{"formula": "orthorhombic La₂O₅Sr₂", "sg": "Cmce, orthorhombic", "xc": "PBEsol ΔSCF, scaled to measurement", "estimated lowest 4f→5d absorption energy of Ce³⁺ [eV]": 2.56}
{"formula": "tetragonal ordered Ba₀.₅Ca₀.₅H₂", "sg": "P4/nmm, tetragonal", "xc": "r2SCAN+U ΔSCF, scaled to measurement", "estimated lowest 4f→5d absorption energy of Ce³⁺ [eV]": 1.72}
{"formula": "Ca2SnBr6", "sg": "R-3m", "xc": "r2SCAN+U ΔSCF, scaled to measurement", "estimated lowest 4f→5d absorption energy of Ce³⁺ [eV]": 3.17}
{"formula": "YMgSiO4F", "sg": "C2/c", "xc": "r2SCAN+U ΔSCF, scaled to measurement", "estimated lowest 4f→5d absorption energy of Ce³⁺ [eV]": 3.99}
{"formula": "monoclinic AlBaGaMg₂N₄", "sg": "P2/m, monoclinic", "xc": "PBEsol ΔSCF, scaled to measurement", "estimated lowest 4f→5d absorption energy of Ce³⁺ [eV]": 2.41}
{"formula": "BaCaSi4O10", "sg": "P4/ncc", "xc": "r2SCAN+U ΔSCF, scaled to measurement", "remark": "in a strongly distorted host", "estimated lowest 4f→5d absorption energy of Ce³⁺ [eV]": 4.01}
{"formula": "monoclinic Al₄O₇Sr", "sg": "C2/c, monoclinic", "xc": "r2SCAN+U ΔSCF, scaled to measurement", "estimated lowest 4f→5d absorption energy of Ce³⁺ [eV]": 3.98}
{"formula": "monoclinic Ba₃Li₈N₁₂Si₄Sr₃", "sg": "P2, monoclinic", "case": "site: Sr1", "xc": "r2SCAN+U ΔSCF, scaled to measurement", "estimated lowest 4f→5d absorption energy of Ce³⁺ [eV]": 2.15}
{"formula": "tetragonal BaMoO₄", "xc": "r2SCAN+U ΔSCF, scaled to measurement", "estimated lowest 4f→5d absorption energy of Ce³⁺ [eV]": 3.70}